First-principles data

Crystal, Space group, System, Theory, Result, expt.
In₂AlPAs₂, No. 156, P = 1.5 GPa, hybrid DFT (HSE06), theoretical minimum direct band gap 1.330 eV; directionally averaged hole effective mass (harmonic mean) 0.205 m_e, -
ordered Cs₀.₅Rb₀.₅LiSe, No. 99, -, hybrid DFT (HSE06), theoretical minimum direct band gap 3.483 eV, -
C₁₅H₇Cl₂N₄O₂, No. 14, P = 2 GPa, HSE12s, theoretical minimum direct band gap 0.483 eV; directionally averaged hole effective mass (harmonic mean) 0.803 m_e, -
KCuS, Cmcm, -, DFT-PBEsol, theoretical minimum direct band gap 1.772 eV, -
SrMgC2O6, R-3, "+2% biaxial strain in the (0001) plane, other dimensions held", hybrid DFT (HSE06), theoretical minimum direct band gap 7.199 eV, -
Ga5Al3Te3Se5, P3m1, at 0.5 GPa, evGW0@r2SCAN, theoretical minimum direct band gap 1.790 eV, -
wurtzite ZnO, P63mc, -, hybrid DFT (HSE06), theoretical minimum direct band gap 2.342 eV, band gap 3.4 eV
hafnium germanate, No. 65, -, hybrid DFT (HSE06), theoretical minimum direct band gap 3.420 eV, -